First-principles data

Formula, Space group, System, Method, Remark, Result, experimental value
BaB2Se4, "Cc, No. 9", selenium self-interstitial (Se_i), r2SCAN+rVV10 with HSE06 band edges, -, (0/2+) transition level above the valence band 0.52 eV; (0/2+) transition level below the conduction band 2.40 eV; (2-/-) double acceptor level above the valence band 2.40 eV; (2-/-) double acceptor level below the conduction band 0.53 eV, -
MgCaBaTe3, "Cmcm, No. 63", holes, HSE06+SOC, -, (S²σ/τ)_max at room temperature subject to abs(S) ≥ 100 μV/K 4.7 ×10¹⁰ W/(m K² s), -
ZrGeSiN4, "Imma, No. 74", -, r2SCAN meta-GGA, -, theoretical minimum direct energy gap 0.924 eV, -
SnNb6Ti2, "C2/m, No. 12", -, r2SCAN meta-GGA, -, elastic modulus c44 45.5 GPa; elastic modulus c55 40.9 GPa; elastic modulus c66 50.4 GPa; elastic modulus c15 6.3 GPa; elastic modulus c25 -10.9 GPa; elastic modulus c35 4.1 GPa, -
Au2Ti6ON, "Fm-3m, No. 225", -, r2SCAN meta-GGA, -, magnetization M 0.3 μ_B/atom, -
Nb3S4, P63/m, "Pd substituting for Nb, 1 in 12", r2SCAN meta-GGA, -, substitution energy 2.5 eV, -
WTi3B4, "Pm, No. 6", -, r2SCAN meta-GGA, -, theoretical E_gap with SO coupling 0.00 eV, -
Ru2Mn2YLaP4, "C222, No. 21", -, HSE06 hybrid DFT, -, mean atomic volume 15 Å^3/atom, -
Pd3Ca2, "Immm, No. 71", -, DFT (PBEsol), -, N(E) within ~0.2 eV of EF 0.350 states/eV per atom; Voigt–Reuss–Hill shear modulus 29.61 GPa; Young's modulus (Voigt–Reuss–Hill average) 79.27 GPa; direction-averaged Drude plasma frequency 3.595 eV; ρ0λ averaged over transport directions 23.55 10⁻¹⁶ Ω m²; isotropic Poisson ratio (VRH) 0.339, -
c-In2O3, -, defect pair of titanium on the indium site and nitrogen on the oxygen site (TiIn–NO), HSE06 hybrid DFT, N_O–Ti_In(+5) may not be converged; N_O(+5) may not be converged, E_bind (positive means attraction) for Fermi level at the host's own trapped hole's level -1.23 eV, -
ZnGeP2O8, "C2/m, No. 12", -, the Bethe-Salpeter equation for an X-ray absorption spectrum (on r2SCAN's bands), -, BSE absorption cross-section at the first P K-edge peak 0.86 Mb, -
Ir3Co, "I4/mmm, No. 139", -, DFT (PBEsol), -, largest atomic magnetic moment 1.02 μ_B; saturation magnetisation μ_0M_s 0.00 T; absolute spin polarisation at the Fermi level 0.00 %; E(lowest non-FM order) − E(FM) -4 meV per magnetic atom, -
NH4ScAs2O7, "P21/c, No. 14", -, r2SCAN meta-GGA, -, n-type DOS effective mass 0.61 mₑ; Nc at room temperature 1.2e+19 cm⁻³; splitting between the lowest and second-lowest conduction bands 0.48 eV; hole effective mass mh* 5.2 mₑ; effective hole mass for density of states calculations 5.7 mₑ; NV (300 K) 3.4e+20 cm⁻³, -
MoBi23Se30S6, "Cm, No. 8", -, r2SCAN+rVV10, the magnetic order is undecided, largest atomic magnetic moment 1.99 μ_B; saturation magnetisation μ_0M_s 0.02 T; E(lowest non-FM order) − E(FM) 0.0 meV per magnetic atom, -
HfO2, Pbca, at 300 K, r2SCAN meta-GGA, -, 50% thermal conductivity accumulation frequency at 100 nm grain size 97 cm-1; 90% thermal conductivity accumulation frequency at 100 nm grain size 363 cm-1, -
layered perovskite NiK2F4, -, -, r2SCAN+U, -, mean atomic volume 15 Å^3/atom, volume = 15.06 Å³/atom (diffraction)